Within r²SCAN, tetragonal Co₂VIn (space group P4/mmm) is found to have a Re ε_r at 633 nm wavelength of 15 and an imaginary part of the dielectric function at 633 nm of 28.
Mg2GaVN4 (space group Pmn21) was studied in r²SCAN, where its average electron effective mass equals 3.70 m_0.
Within r²SCAN, Cs2Cd2InAlTe6 (space group C2/c) is found to have an incompressibility of 21 GPa.
Within r²SCAN, Cs4RbNp3O12 (space group Immm) is found to have a spacing between the uppermost valence band and the next one of like spin of 0.63 eV and an energy distance to the opposite-spin VBM of 0.08 eV.
Within r²SCAN, monoclinic Zn₃O₂ (space group Cm) is found to have a calculated energy band gap of 0.00 eV.
Within r2SCAN+U, trigonal PbCoPuO₆ (space group P-31c) is found to have an electron DOS effective mass of 27 m_0, an effective density of states at the conduction band edge at 300 K of 3.5e+21 cm^-3, a gap to the next-higher conduction band in the same spin channel of 0.00 eV, a hole effective mass m_p* of 2.6 m_0, a hole DOS mass m_dh of 7.3 m_0 and a valence-band effective DOS at 300 K of 5e+20 cm^-3.
trigonal Li₂InO₂F (space group P-3m1) was studied in r²SCAN, where its calculated energy band gap equals 3.69 eV.
Within r2SCAN+SOC, rhombohedral SrSn₃I₈ (space group R-3m) is found to have a VB spin splitting of 0.00 meV, a valence-band spin-splitting strength α_v of 0.00 eV Å, a SOC-induced conduction-band spin splitting of 0.00 meV and a spin-splitting coefficient α for conduction electrons of 0.00 eV Å.
Mn replacing Cu in cubic Cu₂O (space group Pn-3m) was studied in DD-RSH-CAM (remark: further charges may be stable), where its zero-phonon line for hole capture in charge state 0 equals 2.17 eV, its structural relaxation energy after a defect of charge 0 captures a hole equals 0.08 eV, its peak emission energy E_em for hole capture at charge 0 (if radiative) equals 2.09 eV and its emission FWHM at 300 K for hole capture in charge state 0 equals 0.15 eV.
BaYAgO3 (space group P21/m) (at 600 K) was studied in r²SCAN, where its lattice thermal conductivity (k_L) equals 1.6 W/mK, its phonon thermal conductivity of the isotopically pure crystal equals 1.6 W/mK, its lattice thermal conductivity at a grain size of 100 nm equals 1.4 W/mK, its lattice thermal diffusivity equals 0.75 mm²/s, its volumetric heat capacity at constant volume equals 2.15 MJ/(m³ K) and its heat-capacity-weighted anharmonic phonon linewidth as a percentage of frequency equals 6.4.
Within HSE, cubic CsEuCl₃ (space group Pm-3m) is found to have a calculated lowest direct bandgap of 2.93 eV. Experiment gives CsEuCl3 (P4/mbm) an optical gap of 2.91 eV (powder, diffuse reflectance).
Within r2SCAN+rVV10, monoclinic RbSc₅Te₈ (space group C2/m) is found to have a Rb 4p PDOS per atom integrated over occupied states of 6.0, an occupied Rb 4p band center relative to the valence band maximum of -11.91 eV, a Sc 3d PDOS per atom integrated over occupied states of 1.7, an occupied Sc 3d band center relative to the valence band maximum of -2.36 eV, a Te 5s PDOS per atom integrated over occupied states of 1.8 and an occupied Te 5s band center relative to the valence band maximum of -10.83 eV.